Simulation summary

tetragonal ordered LaGa0.5Al3.5 in P4mm, no. 99 / r²SCAN / L* 81 / CIELAB red-green coordinate a* 3 / CIE b* -2 / CIELAB chroma C* 3
Zr3Sn in P63/mmc / HSE06 / atomic volume 22.2 Å³ per atom; vs experimental value: Zr3Sn (Pm-3n): volume 22.31 Å³/atom (diffraction)
calcium metagermanate wollastonite in P-1, no. 2, electron carriers / r2SCAN + SOC / maximum power factor divided by relaxation time at 300 K 2.8 ×10¹⁰ W/(m K² s) / maximum power factor divided by relaxation time at 600 K 7.7 ×10¹⁰ W/(m K² s) / maximum power factor divided by relaxation time at 900 K 14 ×10¹⁰ W/(m K² s)
hexagonal LuTlSSe in P-6m2, no. 187 / PBEsol / softest optical mode frequency at q = 0 (negative if unstable) 34.21 1/cm / ε_∞ (isotropic average) 8.493 / mean long-wavelength refractive index 2.914 / birefringence (n_e − n_o) 0.150
Ba2MgZn3Al4 in P-4m2 / r²SCAN / modulus of rigidity 34.2 GPa / Young's modulus 83.1 GPa / Poisson's ratio (μ) 0.22 / crystal density 4.26 g cm⁻³ / incompressibility K 48.6 GPa / universal elastic anisotropy index 0.42
Ta-ended Ta2AlC(0001) (211 MAX type) covered by W(110) / r2SCAN+rVV10 / interfacial cleavage energy 6.06 J/m^2 / work of adhesion W_ad (at most 2γ_metal) 6.06 J/m^2 / Young's contact angle 56.6 ° / separation between the metal and substrate slabs 2.42 Å
Ho on SiGe(001) / r²SCAN / specific interface energy γ_i -2.57 J/m^2
orthorhombic La3Ru3Al in Cmcm, no. 63 / r²SCAN / ε_2^inter(0.5 eV) 48 / ε_2^inter(0.75 eV) 42 / ε_2^inter(1 eV) 45 / ε_2^inter(1.25 eV) 37 / ε_2^inter(1.5 eV) 31 / ε_2^inter(2 eV) 28
triclinic Cu2InAlSe2S2 in P1, no. 1, valence-band holes / r2SCAN + SOC (remark: The undoped crystal's own electrons and holes change the coefficient by 10 μV/K or more up to 10¹⁸ per cm³ at 900 K, and the second set's often at heavier doping and lower temperature too. Those values hang on the gap, and on giving electrons and holes the same relaxation time. r2SCAN usually makes a gap too narrow. HSE06 gives these bands a gap of 1.71 eV) / Seebeck coefficient (1e+18 cm⁻³ doping, 300 K) 550 uV/K / Seebeck coefficient (1e+19 cm⁻³ doping, 300 K) 355 uV/K / Seebeck coefficient (1e+20 cm⁻³ doping, 300 K) 183 uV/K / Seebeck coefficient (1e+21 cm⁻³ doping, 300 K) 90 uV/K
hexagonal NiPt3 in P63/mmc, no. 194 / r²SCAN (remark: the magnetic order is undecided) / net magnetization 0.45 Bohr magnetons per atom
hexagonal Ba3AlN3 in P63/m, no. 176, In-on-Al substitution, on 1 of 6 sublattice sites / r²SCAN / a-axis lattice constant 8.144 Å / unit-cell parameter c 5.679 Å / ⟨d_NN⟩ (dopant site, 3-fold coordination) 2.108 Å / ΔV_atom/V_atom 0.566 %
HfTiMn4 in Cmc21 / r²SCAN / saturation magnetization 0.53 T / absolute value of the spin polarization at E_F 24 %
C2H18F6N8O2Si in P-1 / r2SCAN+rVV10 / nearest-neighbour bond length d(O–H) 0.97 Å / nearest-neighbour bond length d(N–H) 1.01 Å / nearest-neighbour bond length d(C–N) 1.33 Å / nearest-neighbour bond length d(Si–F) 1.69 Å
Ti2Al0.5In0.5C in P63/mmc, no. 194, random solid solution / r²SCAN / formation energy per atom -0.79 eV/atom
hexagonal Y6FeGe2 in P-62m, no. 189 / r²SCAN / Y 4d PDOS per atom integrated over occupied states 2.0 / barycentre of the filled part of the Y 4d band referenced to the Fermi energy -1.50 eV / Fe 3d PDOS per atom integrated over occupied states 6.6 / barycentre of the filled part of the Fe 3d band referenced to the Fermi energy -2.67 eV / Ge 4s PDOS per atom integrated over occupied states 1.4 / barycentre of the filled part of the Ge 4s band referenced to the Fermi energy -8.25 eV
tetragonal Ba2PtGaAl2 in P4mm, no. 99 / r²SCAN / Ga 4p PDOS per atom integrated over occupied states 2.9 / barycentre of the filled part of the Ga 4p band referenced to the Fermi energy -1.99 eV / Al 3p PDOS per atom integrated over occupied states 2.2 / barycentre of the filled part of the Al 3p band referenced to the Fermi energy -3.33 eV
rhombohedral silver orthoborate (Ag3BO3) in R-3c, no. 167 / r²SCAN / bulk elastic modulus 79 GPa
monoclinic CuAg2In2 in C2/c, no. 15 / r²SCAN / In 5p PDOS per atom integrated over occupied states 2.3 / barycentre of the filled part of the In 5p band referenced to the Fermi energy -3.56 eV
hexagonal SrCo2Al3 in P6/mmm, no. 191 / SevenNet-l3i5 (machine-learned potential) / atomic volume 17.2 Å³ per atom
Hf5Te in C2/m / rev-vdW-DF2 / electronic DOS in a window of about ±0.2 eV centered on the Fermi energy 0.939 states/eV per atom
rhombohedral Li3Tl3CdBr8 in R-3m, no. 166 / r2SCAN+rVV10 / atomic volume 28.4 Å³ per atom
InAlO3 in P63/mmc, interstitial H, in the growth that favours it most / r2SCAN with HSE06 band edges / formation energy ΔE_f with the Fermi level at the center of the bandgap 0.70 eV
orthorhombic LaCuO3 in Ama2, no. 40 / r2SCAN shifted to the HSE06 gap / theoretical offset of the absorption onset above the band gap 0.24 eV / direct absorption edge (α = 10 μm⁻¹) 2.90 eV / α_direct at λ = 589 nm 0.00 per μm / ideal solar conversion efficiency of a 0.5 micron thick PV cell without phonon-assisted absorption 8.3 %
defect chalcopyrite CdAl2Se4 in I-4 / r2SCAN+rVV10 (remark: without LO-TO splitting) / highest-frequency Γ mode without LO–TO splitting 379 1/cm
CdPo in F-43m, (211) surface / r2SCAN+rVV10 / γ_surf 0.41 J/m^2
double perovskite Sr2InNbO6 in P21/c, no. 14, In antisite on the Sr site / HSE06 / (+/−) level relative to the valence band maximum 3.49 eV / (+/−) level's depth below the conduction band minimum 1.79 eV
tetragonal YbRuIrSi2 in I-4m2, no. 119 / r²SCAN / saturation magnetization 0.042 T / spin polarization at the Fermi level -57 %
LiSn2As2 in R-3m / rVV10 / formation energy per atom -0.26 eV/atom
orthorhombic K2MnS2 in Ibam, no. 72 / r2SCAN+rVV10 and HSE06 / electronic part of the relative permittivity (ε_el) 3.53 / ε_ion 3.24 / refractive index n 1.88 / optical anisotropy Δn 0.158 / sub-bandgap reflectance 0.093 / electronic polarizability volume 14.3 Å³ per formula unit
triclinic Ag3Au4Zn4 in P-1, no. 2 / r²SCAN / plasma energy 6.76 eV / root mean square (RMS) electron velocity on the Fermi surface 10.7 ×10⁵ m/s / λ × ρ_0 12.0 ×10⁻¹⁶ Ω m² / smallest principal plasma frequency 6.22 eV / highest plasma frequency ω_p in any direction 7.42 eV / resistivity × MFP along the best axis 10.1 ×10⁻¹⁶ Ω m²
rhombohedral AcSI in R-3m, no. 166, T = 300 K / r2SCAN+rVV10 / a-axis lattice thermal conductivity 3.9 W/m-K / κ_L along b 3.9 W/m-K / lattice thermal conductivity κ_l in the c direction 0.75 W/m-K
tetragonal Ba2InO3Cl in P4/nmm, no. 129, valence-band holes / HSE06 + SOC / Seebeck coefficient (1e+18 cm⁻³ doping, 900 K) 644 uV/K / Seebeck coefficient (1e+19 cm⁻³ doping, 900 K) 445 uV/K / Seebeck coefficient (1e+20 cm⁻³ doping, 900 K) 248 uV/K / Seebeck coefficient (1e+21 cm⁻³ doping, 900 K) 78 uV/K